Calculations on Ba₃PdGa₃ (Cmcm) with r²SCAN yield a mean Bader basin volume (Ba) of 30.9 Å³, a mean Bader basin volume (Pd) of 29.7 Å³ and a mean Bader basin volume (Ga) of 28.6 Å³.
With r²SCAN, we obtain for ScNi₃Ge₂ (P6₃/mmc) a unscreened plasma energy of free electrons of 4.73 eV, a least unscreened plasma energy over polarisations of 2.75 eV, a lowest plasmon of 17.45 eV, a plasmonic quality −ε1/ε2 at 633 nm of 0.27, a sunlight absorbed by an opaque piece of 39 % and a daylight through a 10 nm film of 34 %.
Calculations on the (010) face of BaPd₂SnSb (P2₁/m) (thickness t = 7.0 Å) with HISS yield a density of states within about 0.2 eV of the Fermi level of 0.484 states/eV per atom.
With r²SCAN, we obtain for Sr₂Ni₂Ag (Immm) a field gradient Vzz (Sr) of -5.34 ×10²¹ V/m², a field gradient's asymmetry (Sr) of 0.97, a quadrupole coupling size (Sr) of 39.4 MHz, a highest NQR line (Sr) of 6.03 MHz, a field gradient Vzz (Ni) of 2.19 ×10²¹ V/m² and a field gradient's asymmetry (Ni) of 0.10.
With r²SCAN, we obtain for Pt₅ZnTe (P4/mmm) a mean Bader basin volume (Pt) of 17.9 Å³, a mean Bader basin volume (Zn) of 9.8 Å³ and a mean Bader basin volume (Te) of 18.6 Å³.
With r2SCAN with spin–orbit coupling, we obtain for YTiZn₄ (F4̄3m) an orbital moments (spins along a, Y) of -0.003 μB and an orbital moments (spins along a, Ti) of -0.022 μB.
Calculations on Y₂Cu₂O₅ (C2/m) with r2SCAN+U yield an energy of formation of -2.49 eV per atom. Experimentally, Y2Cu2O5 (Pna21) has a formation enthalpy of -2210 kJ/mol (powder, 298.15 K).
With r2SCAN+rVV10 and r2SCAN, we obtain for Ba₂TeSe₂ (I4/mmm) a mean longitudinal polar phonon of 20 meV.